r²SCAN predicts that Pd5AuIn6 (Cmmm) has a plasma frequency ωp of 6.95 eV, a root mean square (RMS) electron velocity on the Fermi surface of 10.4 ×10⁵ m/s, a ρ0λ product of 11.0 ×10⁻¹⁶ Ω m², a lowest plasma frequency ωp of 6.64 eV, a maximum plasma frequency of 7.39 eV and a ρλ along the most favorable axis of 9.96 ×10⁻¹⁶ Ω m². r²SCAN+rVV10 gives PaHBr6 (P-1, No. 2) an avg. Bader vol. (Pa) of 19.1 Å^3, an avg. Bader vol. (H) of 3.7 Å^3 and an avg. Bader vol. (Br) of 38.0 Å^3. r²SCAN+rVV10 gives Bi2S2BrCl (Pmm2) an avg. Bader vol. (Bi) of 21.8 Å^3, an avg. Bader vol. (S) of 29.9 Å^3, an avg. Bader vol. (Br) of 37.5 Å^3 and an avg. Bader vol. (Cl) of 32.4 Å^3. G₀W₀@r²SCAN (with r²SCAN's spin-orbit coupling added) predicts that MgSnAsP (I212121, No. 24) has a calculated Eg^dir (G0W0+SOC) of 1.79 eV and a calculated direct QP gap minus fundamental QP gap (G_0W_0, SOC included) of 0.00 eV. GGA-PBEsol gives Ag2HgGeSe4 (I-42m, No. 121) a GH of 14.59 GPa, a Hill-averaged Young's modulus of 40.29 GPa, a C11 of 67.34 GPa, a C12 of 50.10 GPa, a C13 of 51.00 GPa and a C33 of 67.80 GPa. GGA-PBEsol predicts that Hf2RePt (P4/mmm) (remark: without LO-TO splitting) has a maximum zone-center phonon frequency (no LO-TO splitting) of 199 cm-1. r²SCAN+rVV10 predicts that Au2SnTe3 (Imm2, No. 44) has an average Bader charge of Au of -0.27 e, an average Bader charge of Sn of 0.72 e and an average Bader charge of Te of -0.06 e. r²SCAN predicts that ScMgIn (P63/mmc, No. 194) has an average volume per atom of 22.1 Å3/atom. r²SCAN+rVV10 gives tetragonal ZnSnAs2 (100) deposited on cubic AlAs (100), coincidence cell 2 a closest atomic contact across the interface of 2.40 Å. r²SCAN predicts that AgTaS2 (P63/mmc, No. 194) has a wavelength of the reflectance dip of 460 nm and a R at the reflectance dip of 21 %. In the lab, Rb4B9S9 (P-1) shows a volume of 22.12 Å³/atom (diffraction). r²SCAN gives Rb4B9S9 (P-1, No. 2) an average volume per atom of 22.6 Å3/atom. r²SCAN with HSE06 band edges gives O vacancy in La2SiO5 (P21/c) (site 4e at 0.11 0.13 0.95) (remark: further charges may be stable) a number of singly occupied orbitals in the +2 charge state of 0.00, a number of singly occupied orbitals in the +1 charge state of 1, a number of singly occupied orbitals in the 0 charge state of 0.00 and a number of singly occupied orbitals in the -1 charge state of 1. r²SCAN+rVV10 gives ordered YTe0.5S0.5 (R-3m, No. 166) a nearest-neighbour Y–S distance of 2.73 Å and a nearest-neighbour Y–Te distance of 3.12 Å. GGA-PBEsol predicts that a 2D sheet of GeBiSbTe4 has a me* of 0.10 m_e. r²SCAN predicts that ScZrTiB6 (P6mm, No. 183) has an average volume per atom of 9.6 Å3/atom. r²SCAN gives Yb2Pd6In13 (C2/m) a N(EF) including spin-orbit coupling of 0.58 per eV per atom. r²SCAN predicts that Co3Ni2 (R-3m, No. 166) has a spectral width of the hyperbolic regime of 0.00 eV and an average interband ε₂ between 800 and 2500 nm of 39. HSE predicts that N_Te in Ga2TeSe2 (I41md, No. 109) has a (0/1−) acceptor level above the valence band of 0.97 eV and a (0/1−) acceptor level below the conduction band of 1.56 eV. r²SCAN with spin–orbit coupling gives holes in LuBiO4 (P2/c) (remark: The undoped crystal's own electrons and holes change the coefficient by 10 μV/K or more up to 10¹⁹ per cm³ at 900 K, and the second set's often at heavier doping and lower temperature too. Those values, of which some even have their sign reversed, hang on the gap, and on giving electrons and holes the same relaxation time. r2SCAN usually makes a gap too narrow. HSE06 gives these bands a gap of 2.06 eV) a 900 K Seebeck coefficient when doped to 1e+18 carriers per cubic centimeter of -221 μV/K, a 900 K Seebeck coefficient when doped to 1e+19 carriers per cubic centimeter of 590 μV/K, a 900 K Seebeck coefficient when doped to 1e+20 carriers per cubic centimeter of 454 μV/K and a 900 K Seebeck coefficient when doped to 1e+21 carriers per cubic centimeter of 259 μV/K. r²SCAN gives Nb2GeC MAX phase (P63/mmc) (remark: metallic, and in good metals electrons carry most of the heat) an electronic contribution to the thermal conductivity at 300 K (Wiedemann–Franz law) of 37 W/(m·K), a bulk-to-shear modulus ratio of 1.91, a speed of longitudinal sound waves of 6.69 km/s, a sound velocity vT (shear mode) of 3.72 km/s, an average sound speed v_avg of 4.14 km/s, a θD of 507 K and a lower limit of lattice thermal conductivity of 1.3 W/(m·K). r²SCAN+rVV10 with HSE06 band edges gives Ru(0001) on YTaO4(−111) (M′-fergusonite structure) an n-type Schottky barrier of 1.96 eV. HSE gives K3CeCr2O8 (Cm) a calculated Eg of 1.54 eV. r²SCAN+U predicts that MnPtAsO6 (C2/c, No. 15) has an avg. Bader vol. (Mn) of 8.5 Å^3, an avg. Bader vol. (Pt) of 12.0 Å^3, an avg. Bader vol. (As) of 5.9 Å^3 and an avg. Bader vol. (O) of 11.0 Å^3. r²SCAN gives scandium(III) selenide (Sc2Se3) (C2/m, No. 12) (T = 600 K) a phononic part of the thermal conductivity for heat flow along the crystallographic a axis of 2.4 W/(m·K), a LTC along the b-axis of 2.3 W/(m·K) and a lattice thermal conductivity κl in the c direction of 2.0 W/(m·K).